Computed values

r2SCAN+rVV10 gives MnNpS₅Sn₂ [Cmc2₁] an energy above the convex hull of 82 meV per atom, a cohesive energy Ec of 4.44 eV per atom, a ρ_calc of 5.19 g/cm^3 and a formation energy per atom including spin-orbit coupling of -1.019 eV per atom.
r2SCAN+rVV10 predicts that Ti₂GaN(101̄0) (P6₃/mmc) on ZrSiO₄(100) (I4₁/amd) (remark: this method failed a lab check: work of separation) has a work per unit area to separate the interface into two free surfaces of 0.76 J m-2.
r2SCAN+U predicts that MnH2P2O7 [C2/c] has an energy above the convex hull of 0.0 meV per atom and a ρ_calc of 2.96 g/cm^3.
r2SCAN+rVV10 predicts that Ca₂Ga₂O₅(010) (Ima2) on NaMgF₃(001) (Pnma) has a work per unit area to separate the interface into two free surfaces of 1.70 J m-2, a shortest nearest-neighbour distance across the interface of 1.96 Å and a dipole potential step across the interface of 0.238 eV.
r2SCAN gives AlAu₂Cu₆ [C2/m] a CIELAB lightness L* of 87, an a* of 2, a b* coordinate in CIELAB colour space of 12 and a chroma in the CIE L*a*b* colour space of 12.
r2SCAN+U predicts that Co₃O₆Te [C2/c] has a V/N of 11.3 Å^3/atom. Experimentally, it has a volume of 11.28 Å³/atom (292 K, diffraction).
r2SCAN gives NiPtCu [Imm2] a normalized volume derivative of the magnetic moment, (V/M)(dM/dV) of 1.60 and a bulk modulus under hydrostatic loading of 193 GPa.
PBEsol predicts that CsCl-type RhIn [Pm-3m] (+0.8% biaxial strain in the (110) plane) has a lowest zone-centre optic mode frequency (negative when imaginary) of 166.4 cm^-1.